Computed values

As measured, unstrained BiSe (Fm-3m) has a volume of 26.87 Å³/atom (diffraction). nevskite (bismuth monoselenide) (space group P-3m1) (uniaxial strain ε = -0.75% along [1-100]) was studied in SevenNet-l3i5+D3(BJ) (machine-learned potential), where its mean atomic volume equals 29.1 Å3/atom.